Q: What does r2SCAN+rVV10 with HSE06 band edges give for a P4₂/mnm ZnF₂(100)/P4₂/mnm NiF₂(100) heterostructure?
A: The valence band discontinuity ΔEv (positive if higher in ZnF₂) is -1.28 eV and the conduction band discontinuity ΔEc (positive if higher in ZnF₂) is -1.11 eV.

Task: estimate the r2SCAN+rVV10 result for CdS (space group Pmmn).
Answer: DOS effective mass md* of the conduction band 0.19 m0, CB effective density of states at room temperature 2e+18 cm^-3, energy of the next conduction band above the lowest one 1.50 eV, hole effective mass 0.76 m0, mdh* 1.1 m0 and hole effective density of states (Nv) at room temperature 2.8e+19 cm^-3
In experiments on CdS (wurtzite, P63mc), the hole mass is 0.8 m_e.

Q: What does DFT (r2SCAN) give for a random alloy of Gd₀.₈₇₅Y₀.₁₂₅TaO₄ (space group C2/c, No. 15)?
A: The mixing energy is 0.3 meV atom⁻¹, the solid-solution interaction parameter W is 0.018 eV per shared site, the theoretical density is 8.65 g/cm³ and the excess volume relative to Vegard's law is 0.0 %.

Q: What does hybrid DFT (HSE06) give for VSe3 (space group P21/m)?
A: The calculated band gap is 0.07 eV.

Task: estimate the DFT (r2SCAN) result for rhombohedral CsRbGa₂H₈ (space group R3̄m, No. 166).
Answer: me* in the ab plane 0.61 m0 and electron effective mass me* along the c direction 0.60 m0

Q: What does hybrid DFT (HSE06) give for hematophanite-type Pb₄Fe₃O₈Br?
A: The largest sphere-integrated Fe moment magnitude is 3.94 Bohr magnetons and the largest sphere-integrated O moment magnitude is 0.13 Bohr magnetons.
Experiment gives it an ordered moment of 4.01 μB (for Fe, 10 K, neutron powder diffraction).

Task: estimate the MS-B86bl result for TiNbWN3 (space group P-6).
Answer: V/N 10.2 Å³ per atom

Task: estimate the DFT (r2SCAN) result for orthorhombic La₆RhIn₃ (space group Pnnm, No. 58).
Answer: 5d orbital population per La atom (occupied states) 2.1, band center ε_5d − EF of occupied La states -1.53 eV, 4f orbital population per La atom (occupied states) 0.2, band center ε_4f − EF of occupied La states -1.20 eV, 4d orbital population per Rh atom (occupied states) 8.2 and band center ε_4d − EF of occupied Rh states -2.70 eV

Q: What does DFT (r2SCAN) give for tetragonal Au₄GeO₄ (space group P4₂/n, No. 86)?
A: The theoretical density is 10.83 g/cm³ and the avg. distance from Ge to its 4 NNs is 1.778 Å.

Task: estimate the hybrid DFT (HSE06) result for Ce3Si2S8I (space group C2/c).
Answer: calculated band gap 3.54 eV
When Ce3Si2S8I (C2/c) is measured, the band gap is 2.92 eV (monoclinic).

Task: estimate the DFT-LDA result for cubic perovskite SrNbO₃ (space group Pm3̄m, No. 221) (+1.6% (111) biaxial strain).
Answer: mean density of states in a window of roughly ±0.2 eV centred on EF 0.245 states/eV per atom

Q: What does DFT (r2SCAN) give for rhombohedral SrLa₂Ir₉ (space group R3̄m, No. 166)?
A: The unscreened Drude ħω_p is 3.03 eV, the minimum Drude plasma frequency over polarization directions is 2.88 eV, the plasmonic figure of merit −ε′/ε″ at 633 nm is 0.18, the fraction of incident sunlight absorbed by an opaque specimen is 37 %, the T_lum (film thickness 10 nm) is 16 % and the hyperbolic window width is 0.00 eV.

Task: estimate the DFT (r2SCAN) result for orthorhombic W₂Si (space group Fddd, No. 70).
Answer: elastic stiffness C11 541 GPa, elastic stiffness C12 183 GPa, elastic stiffness C13 183 GPa, elastic stiffness C22 509 GPa, elastic stiffness C23 178 GPa and elastic stiffness C33 563 GPa

Q: What does r2SCAN + spin-orbit coupling give for monoclinic KNa₂HfF₈ (space group P2/m, No. 10)?
A: The magnetocrystalline anisotropy K is 0.014 MJ/m³ and the magnetic anisotropy energy (MAE) is 0.0082 meV per magnetic atom.

Q: What does DFT (r2SCAN) give for orthorhombic Na₂MgSiO₄ (space group Pna2₁, No. 33)?
A: The √⟨u_a²⟩ of Si at 298 K is 0.078 Å, the r.m.s. amplitude of vibration of silicon parallel to the b axis at 298 K is 0.079 Å, the root-mean-square displacement of silicon along the c axis at 298 K is 0.073 Å, the √⟨u_a²⟩ of O at 298 K is 0.106 Å, the r.m.s. amplitude of vibration of oxygen parallel to the b axis at 298 K is 0.112 Å and the root-mean-square displacement of oxygen along the c axis at 298 K is 0.093 Å.

Q: What does r2SCAN+rVV10 give for NiS2 (space group P21/c)?
A: The CIE L* is 66, the CIELAB red-green coordinate a* is 0.00, the b* coordinate in CIELAB colour space is 2 and the C* is 2.

Task: estimate the DFT (r2SCAN) result for tetragonal FeRuSi₂ (space group P4/mmm, No. 123).
Answer: ε′(633 nm) 9.5 and ε″(633 nm) 13

Q: What does DFT (r2SCAN) give for CoNiPt (space group I4mm)?
A: The magnitude of the Ni quadrupole coupling constant is 11.7 MHz and the highest NQR transition frequency for Ni is 5.83 MHz.

Task: estimate the DFT (r2SCAN) result for monoclinic Pb₃SnS₄ (space group C2/m, No. 12).
Answer: lowest ω_opt(Γ) (< 0 if imaginary) -48.43 cm-1

Q: What does DFT (r2SCAN) give for orthorhombic LaRhH₄ (space group Immm, No. 71)?
A: The 1s orbital population per H atom (occupied states) is 1.1 and the DOS-weighted average of E − E_VBM over occupied H 1s states is -3.75 eV.

Task: estimate the HSE06 + spin-orbit coupling result for holes in Ba2HfSe2S2 (space group I4/mmm).
Answer: Seebeck coefficient (1e+18 cm⁻³ doping, 300 K) 472 uV/K, Seebeck coefficient (1e+19 cm⁻³ doping, 300 K) 282 uV/K, Seebeck coefficient (1e+20 cm⁻³ doping, 300 K) 146 uV/K and Seebeck coefficient (1e+21 cm⁻³ doping, 300 K) 70 uV/K

Q: What does hybrid DFT (HSE06) give for a cadmium monovacancy next to a hydrogen interstitial in CdTe (remark: shallow levels aren't counted)?
A: The most positive stable net charge is 1 e and the q_min (most negative stable charge) is -1 e.

Q: What does DFT (r2SCAN) give for SrYCuS3 (space group P21/m)?
A: The highest polar LO phonon frequency is 324 cm-1.

Q: What does DFT (r2SCAN) give for tetragonal TiAl₂Ge (space group I4/mmm, No. 139) (remark: metallic, and in good metals electrons carry most of the heat)?
A: The bulk-to-shear modulus ratio is 1.46, the speed of longitudinal sound waves is 6.97 km s⁻¹, the transverse sound velocity is 4.17 km s⁻¹, the Debye sound velocity vD is 4.61 km s⁻¹, the Debye temperature is 551 K and the glass limit of κ_lat is 1.4 W/m·K.